{"compound": "Ba₂OsO₆", "space_group": "No. 12", "method": "r2SCAN", "net moment [μB/atom]": 0.00}
{"compound": "Y₂Te", "space_group": "No. 12", "method": "r²SCAN+rVV10", "net moment [μB/atom]": 0.00}
{"compound": "Hf₄CoCuP₂", "space_group": "No. 6", "method": "r2SCAN", "net moment [μB/atom]": 0.00}
{"compound": "ordered RbIrPtGe₀.₇₅Si₀.₂₅As", "space_group": "No. 5", "method": "r2SCAN", "net moment [μB/atom]": 0.00}
{"compound": "L10 iron platinum", "space_group": "No. 123", "method": "revPBE", "net moment [μB/atom]": 1.68, "expt.": "net moment = 1.7 μB/atom"}
{"compound": "MnIr₃", "space_group": "No. 12", "method": "r2SCAN", "net moment [μB/atom]": 0.00}
{"compound": "BeAlAsTe", "space_group": "P63mc", "method": "r2SCAN", "net moment [μB/atom]": 0.00}
{"compound": "LaMn₂", "space_group": "No. 227", "method": "PBEsol", "remark": "not the ground state", "net moment [μB/atom]": 1.33}
{"compound": "MnRh₄AuGa₂", "space_group": "No. 123", "method": "r2SCAN", "net moment [μB/atom]": 0.68}
{"compound": "ScNi6In6", "space_group": "Immm", "method": "r2SCAN", "net moment [μB/atom]": 0.08}
{"compound": "KUF6", "space_group": "R-3", "system": "(11-20) surface, 7.7 Å film", "method": "EV93", "net moment [μB/atom]": 0.12}
{"compound": "Rb₂Mg₃H₈", "space_group": "No. 166", "method": "r2SCAN", "net moment [μB/atom]": 0.00}
{"compound": "Fe₃Pd₄Au", "space_group": "No. 51", "method": "r2SCAN", "net moment [μB/atom]": 1.38}
{"compound": "Rb₅UTe₅", "space_group": "No. 12", "method": "r²SCAN+rVV10", "net moment [μB/atom]": 0.00}
{"compound": "C₁₂H₁₆FeN₂O₈", "space_group": "No. 2", "method": "r²SCAN+rVV10", "net moment [μB/atom]": 0.10}
{"compound": "CaCdGa", "space_group": "No. 62", "method": "r²SCAN+rVV10", "net moment [μB/atom]": 0.00}